Calculated properties

Task: estimate the r2SCAN+rVV10 result for Cl₂IZr (Cmcm).
Answer: energy separation to the next valence band of the same spin 0.00 eV

Task: estimate the hybrid DFT (HSE06) result for C₁₆H₂₃N₃O₆ (P1).
Answer: theoretical energy gap 3.6 eV

Q: What does DFT (r2SCAN) give for HfNi₄Si₄Ta (Cmmm) (at 15 GPa)?
A: The density of states within about 0.2 eV of the Fermi energy is 0.501 states/eV per atom.

Q: What does DFT (r2SCAN) give for F₆PdZr (P-31c)?
A: The energy above hull (E_hull) is 47 meV atom⁻¹, the cohesive energy is 4.89 eV atom⁻¹ and the density is 4.45 g/cm^3.

Task: estimate the TM result for Ag₂CdTe₄Ti (I-42m).
Answer: ΔH_f -0.2 eV atom⁻¹

Q: What does r2SCAN+rVV10 give for Au₂Ga₂In (P6₃/mmc)?
A: The shear modulus is 24 GPa and the Young modulus is 65 GPa.

Q: What does DFT (r2SCAN) give for HfNi₂Ti (P2₁/m)?
A: The ħω_p (intraband, unscreened) is 3.31 eV, the smallest principal Drude plasma energy ħω_p is 2.98 eV, the energy of the lowest plasmon mode is 15.44 eV, the solar-weighted absorptance of an optically thick sample is 42 %, the visible light transmission (VLT) through a 10 nm film is 21 % and the energy width ΔE of the hyperbolic window is 0.00 eV.

Q: What does DFT (r2SCAN) give for Cu₆MnPd (P-6m2)?
A: The electronic density of states at the Fermi level N(E_F) is 0.36 per eV per atom.

Q: What does DFT (r2SCAN) give for InO₆Sr₂Ta (Fm-3m)?
A: The atomic volume is 14 Å3/atom.
In the lab, it shows a volume of 13.84 Å³/atom (diffraction).

Task: estimate the DFT (r2SCAN) result for non-crystalline 37.9Ta₂O₅-42.8ZrO₂-19.3TiO₂ (mol%) (remark: a learned potential made the glass).
Answer: DC dielectric constant 19.724

Q: What does DFT (r2SCAN) give for Ag₂B₂SSe₃ (C2)?
A: The main component V_zz of the EFG tensor at Ag is 9.87 ×10²¹ V/m², the EFG asymmetry parameter η at the Ag site is 0.03, the main component V_zz of the EFG tensor at B is -0.23 ×10²¹ V/m², the EFG asymmetry parameter η at the B site is 0.72, the magnitude of C_Q(B) is 0.229 MHz and the highest NQR transition frequency for B is 0.124 MHz.

Q: What does r2SCAN+rVV10 give for Cl₃Cs₈I₃S (R-3m)?
A: The Cs 5p orbital occupancy per atom is 6.0, the centroid of the occupied Cs 5p PDOS (E_VBM = 0) is -8.41 eV, the S 3p orbital occupancy per atom is 5.4, the centroid of the occupied S 3p PDOS (E_VBM = 0) is -0.05 eV, the I 5p orbital occupancy per atom is 5.8 and the centroid of the occupied I 5p PDOS (E_VBM = 0) is -1.98 eV.

Task: estimate the AM05 result for La₃RhS₂ (I4/mmm) (remark: doubtful).
Answer: density of states within about 0.2 eV of the Fermi energy 0.836 states/eV per atom

Task: estimate the r2SCAN+rVV10 result for Bi₂GaSr (P4/nmm).
Answer: Ga 4s orbital occupancy per atom 1.4, band center ε_4s − E_F of occupied Ga states -5.83 eV, Ga 4p orbital occupancy per atom 1.9, Bi 6s orbital occupancy per atom 1.8, band center ε_6s − E_F of occupied Bi states -10.87 eV and Bi 6p orbital occupancy per atom 3.6

Q: What does r2SCAN+rVV10 give for C₂₂H₂₈Cd₃N₂O₁₄P₂ (P-1)?
A: The Pugh's ratio B/G is 2.25, the longitudinal speed of sound is 4.47 km/s, the shear-wave speed c_s is 2.36 km/s, the average sound velocity is 2.64 km/s, the θ_Debye is 379 K and the κ_min is 1.2 W m-1 K-1.

Task: estimate the DFT (r2SCAN) result for a neutral gallium-site vacancy (V_Ga) in Ga₃K₂ (I4/mmm) (site 4e at 0 0 0.14, Ga-rich).
Answer: E_f 1.4 eV